{"formula": "orthorhombic CoTa₂S₅", "sg": "Cmcm", "xc": "r²SCAN+rVV10", "energy above the convex hull [meV atom⁻¹]": 38, "cohesive energy [eV/atom]": 5.66, "DOS at the Fermi level [per eV per atom]": 0.13, "bare electronic specific heat coefficient γ [mJ/(mol K²)]": 2.48, "crystallographic density D_x [g/cm³]": 6.15, "ΔH_f (incl. SOC) [eV/atom]": -1.027}
{"formula": "Ni2In", "sg": "Fd-3m", "xc": "PBEsol+DMFT", "Sommerfeld constant [mJ/(mol K²)]": 17.355}
{"formula": "Sr2Pd3Ga4Si", "sg": "P-4m2", "xc": "r2SCAN", "energy above the convex hull [meV atom⁻¹]": 69, "cohesive energy [eV/atom]": 3.84, "DOS at the Fermi level [per eV per atom]": 0.46, "bare electronic specific heat coefficient γ [mJ/(mol K²)]": 10.9, "crystallographic density D_x [g/cm³]": 6.72}
{"formula": "tetragonal Mo₂CoPt₂CuAl₂", "sg": "P-4m2", "xc": "PBEsol+DMFT", "Sommerfeld constant [mJ/(mol K²)]": 31.768}
{"formula": "antifluorite lithium oxide (Li2O)", "xc": "LDA", "mean linear thermal expansivity at room temperature [ppm/°C]": 17.16, "overall Grueneisen parameter (T = 300 K)": 1.328, "C_p at room temperature [J/(mol K)]": 51.69, "absolute entropy at 298.15 K [J/(mol K)]": 33.75, "experiment": "linear thermal expansion coefficient = 33.6 10⁻⁶/K (300 to 1280 K, mean linear coefficient), heat capacity = 54.1 J/(mol K) (298 K), standard entropy = 9.056 cal/(mol K) (fluorite, 298 K)"}
{"formula": "tetragonal ScIrCuSi₂", "sg": "I-4m2", "xc": "r2SCAN", "energy above the convex hull [meV atom⁻¹]": 64, "cohesive energy [eV/atom]": 5.61, "DOS at the Fermi level [per eV per atom]": 0.59, "bare electronic specific heat coefficient γ [mJ/(mol K²)]": 6.90, "crystallographic density D_x [g/cm³]": 7.84, "ΔH_f (incl. SOC) [eV/atom]": -0.725}
{"formula": "monoclinic TaS₄", "sg": "C2/c", "xc": "r²SCAN+rVV10", "vibrational entropy at 50 K [J/(mol K)]": 16.0, "vibrational entropy at 100 K [J/(mol K)]": 42.5, "vibrational entropy at 200 K [J/(mol K)]": 94.5, "vibrational entropy at 298 K [J/(mol K)]": 134.5, "vibrational entropy at 600 K [J/(mol K)]": 215.0, "vibrational entropy at 1000 K [J/(mol K)]": 277.0}
{"formula": "hexagonal LaRh₃Al₂", "sg": "P6/mmm", "xc": "r2SCAN", "energy above the convex hull [meV atom⁻¹]": 94, "cohesive energy [eV/atom]": 5.53, "DOS at the Fermi level [per eV per atom]": 0.52, "bare electronic specific heat coefficient γ [mJ/(mol K²)]": 7.32, "crystallographic density D_x [g/cm³]": 7.97}
{"formula": "tetragonal Ti₃Au₅", "sg": "P4/mmm", "case": "[001], [100] shear strain component = +2.25%", "xc": "PBEsol+DMFT", "Sommerfeld constant [mJ/(mol K²)]": 26.056}
{"formula": "tetragonal V₆FeCo", "sg": "I4/mmm", "xc": "r2SCAN", "energy above the convex hull [meV atom⁻¹]": 33, "cohesive energy [eV/atom]": 4.77, "DOS at the Fermi level [per eV per atom]": 0.61, "bare electronic specific heat coefficient γ [mJ/(mol K²)]": 11.44, "crystallographic density D_x [g/cm³]": 6.93}
{"formula": "HfRuSb", "sg": "F-43m", "xc": "PBEsol+DMFT", "Sommerfeld constant [mJ/(mol K²)]": 8.508}
{"formula": "tetragonal ordered Cd₀.₂Zn₀.₈Se", "sg": "I-4m2", "xc": "r2SCAN", "vibrational entropy at 50 K [J/(mol K)]": 11.4, "vibrational entropy at 100 K [J/(mol K)]": 29.4, "vibrational entropy at 200 K [J/(mol K)]": 57.4, "vibrational entropy at 298 K [J/(mol K)]": 75.8, "vibrational entropy at 600 K [J/(mol K)]": 109.8, "vibrational entropy at 1000 K [J/(mol K)]": 135.0}
{"formula": "Ca3Cu3Zn", "sg": "Cmcm", "xc": "r2SCAN", "energy above the convex hull [meV atom⁻¹]": 0.0, "cohesive energy [eV/atom]": 2.93, "DOS at the Fermi level [per eV per atom]": 0.51, "bare electronic specific heat coefficient γ [mJ/(mol K²)]": 8.33, "crystallographic density D_x [g/cm³]": 4.15}
{"formula": "orthorhombic Sr₈InAl₂", "sg": "Immm", "xc": "r2SCAN", "energy above the convex hull [meV atom⁻¹]": 88, "cohesive energy [eV/atom]": 2.31, "DOS at the Fermi level [per eV per atom]": 0.39, "bare electronic specific heat coefficient γ [mJ/(mol K²)]": 10.1, "crystallographic density D_x [g/cm³]": 3.36}
{"formula": "tetragonal BaLaRh₂Ge₂", "sg": "P4mm", "xc": "PBEsol+DMFT", "Sommerfeld constant [mJ/(mol K²)]": 7.854}
{"formula": "tetragonal NiAu₂Zn₅", "sg": "I4/mmm", "xc": "r2SCAN", "energy above the convex hull [meV atom⁻¹]": 57, "cohesive energy [eV/atom]": 2.52, "DOS at the Fermi level [per eV per atom]": 0.24, "bare electronic specific heat coefficient γ [mJ/(mol K²)]": 4.56, "crystallographic density D_x [g/cm³]": 11.44, "ΔH_f (incl. SOC) [eV/atom]": -0.167}
{"formula": "Fe2RhPt3", "sg": "Cmmm", "xc": "r2SCAN", "energy above the convex hull [meV atom⁻¹]": 11, "cohesive energy [eV/atom]": 5.58, "DOS at the Fermi level [per eV per atom]": 0.76, "bare electronic specific heat coefficient γ [mJ/(mol K²)]": 10.74, "crystallographic density D_x [g/cm³]": 15.57, "ΔH_f (incl. SOC) [eV/atom]": -0.272}
{"formula": "cubic titanium ditelluride (TiTe₂)", "sg": "Fd-3m", "xc": "PET-OMAD-S (machine-learned potential)", "lowest optical phonon frequency at Γ (imaginary shown as negative) [cm^-1]": 71.42, "mean linear thermal expansivity at room temperature [ppm/°C]": 14.97, "overall Grueneisen parameter (T = 300 K)": 1.249, "C_p at room temperature [J/(mol K)]": 73.20, "absolute entropy at 298.15 K [J/(mol K)]": 121.14}
{"formula": "rhombohedral ordered YMg₁.₅Zn₁.₅", "sg": "R3m", "xc": "r2SCAN", "energy above the convex hull [meV atom⁻¹]": 16, "cohesive energy [eV/atom]": 2.51, "DOS at the Fermi level [per eV per atom]": 0.35, "bare electronic specific heat coefficient γ [mJ/(mol K²)]": 3.28, "crystallographic density D_x [g/cm³]": 4.49}
{"formula": "tetragonal Mn₂NiP", "sg": "I-4", "xc": "r2SCAN", "energy above the convex hull [meV atom⁻¹]": 59, "cohesive energy [eV/atom]": 4.09, "DOS at the Fermi level [per eV per atom]": 0.39, "bare electronic specific heat coefficient γ [mJ/(mol K²)]": 3.68, "crystallographic density D_x [g/cm³]": 6.51}
{"formula": "monoclinic V₄Mo₂Al₃C₃", "sg": "C2/c", "xc": "r2SCAN", "energy above the convex hull [meV atom⁻¹]": 68, "cohesive energy [eV/atom]": 5.76, "DOS at the Fermi level [per eV per atom]": 0.46, "bare electronic specific heat coefficient γ [mJ/(mol K²)]": 13.0, "crystallographic density D_x [g/cm³]": 5.77}
{"formula": "Ti₃In", "case": "(10-10)-oriented film, thickness ≈ 10 Å, Sn substituted for the outermost In", "xc": "PBEsol+DMFT", "Sommerfeld constant [mJ/(mol K²)]": 20.664}
{"formula": "orthorhombic Ni₄B₃", "xc": "r2SCAN", "constant-volume heat capacity at 50 K [J/(mol K)]": 14.0, "constant-volume heat capacity at 100 K [J/(mol K)]": 53.9, "constant-volume heat capacity at 200 K [J/(mol K)]": 107.1, "constant-volume heat capacity at 298 K [J/(mol K)]": 135.1, "constant-volume heat capacity at 600 K [J/(mol K)]": 162.4, "constant-volume heat capacity at 1000 K [J/(mol K)]": 170.1, "experiment": "Ni4B3 (phase not stated): heat capacity = 128.12 J/(mol K) (298 K)"}
{"formula": "amorphous Ge28Sn6Te45Se21", "xc": "r²SCAN+rVV10", "remark": "a learned potential made the glass", "vibrational entropy at room temperature [k_B per atom]": 5.48, "zero point energy E_ZP [meV atom⁻¹]": 21.9}
{"formula": "a-Fe–B–P (73 at.% Fe, 8 at.% B and 19 at.% P)", "xc": "r2SCAN", "remark": "a learned potential made the glass", "vibrational entropy at room temperature [k_B per atom]": 3.19, "zero point energy E_ZP [meV atom⁻¹]": 44.8}
{"formula": "monoclinic Mg₃In₃Ga₂", "sg": "C2/m", "xc": "r2SCAN", "energy above the convex hull [meV atom⁻¹]": 81, "cohesive energy [eV/atom]": 2.31, "DOS at the Fermi level [per eV per atom]": 0.38, "bare electronic specific heat coefficient γ [mJ/(mol K²)]": 7.12, "crystallographic density D_x [g/cm³]": 5.35}
{"formula": "Pt3Ni", "sg": "P4/mmm", "xc": "PBEsol+DMFT", "Sommerfeld constant [mJ/(mol K²)]": 21.340}
{"formula": "monoclinic Ca₃Pa₂PuP₆", "sg": "C2/m", "xc": "r2SCAN", "energy above the convex hull [meV atom⁻¹]": 18, "cohesive energy [eV/atom]": 5.02, "DOS at the Fermi level [per eV per atom]": 0.56, "bare electronic specific heat coefficient γ [mJ/(mol K²)]": 15.7, "crystallographic density D_x [g/cm³]": 5.83, "ΔH_f (incl. SOC) [eV/atom]": -1.488}
{"formula": "tetragonal CuAu₃", "sg": "I4/mmm", "xc": "r2SCAN", "energy above the convex hull [meV atom⁻¹]": 17, "cohesive energy [eV/atom]": 3.56, "DOS at the Fermi level [per eV per atom]": 0.26, "bare electronic specific heat coefficient γ [mJ/(mol K²)]": 2.48, "crystallographic density D_x [g/cm³]": 16.83, "ΔH_f (incl. SOC) [eV/atom]": -0.029, "experiment": "CuAu3 (phase not stated): formation enthalpy = -16.1 kJ/mol (298 K)"}
{"formula": "hexagonal PrNiZn", "sg": "P-62m", "xc": "r2SCAN", "energy above the convex hull [meV atom⁻¹]": 10, "DOS at the Fermi level [per eV per atom]": 0.66, "bare electronic specific heat coefficient γ [mJ/(mol K²)]": 4.71, "crystallographic density D_x [g/cm³]": 7.62}
{"formula": "orthorhombic Ca₂Pd₂ZnAl", "sg": "Ibam", "xc": "r2SCAN", "energy above the convex hull [meV atom⁻¹]": 55, "cohesive energy [eV/atom]": 3.55, "DOS at the Fermi level [per eV per atom]": 0.51, "bare electronic specific heat coefficient γ [mJ/(mol K²)]": 7.14, "crystallographic density D_x [g/cm³]": 5.04}
{"formula": "orthorhombic Y₂FeRuO₇", "sg": "Imma", "xc": "r²SCAN+U", "constant-volume heat capacity at 50 K [J/(mol K)]": 29, "constant-volume heat capacity at 100 K [J/(mol K)]": 86, "constant-volume heat capacity at 200 K [J/(mol K)]": 170, "constant-volume heat capacity at 298 K [J/(mol K)]": 213, "constant-volume heat capacity at 600 K [J/(mol K)]": 256, "constant-volume heat capacity at 1000 K [J/(mol K)]": 267}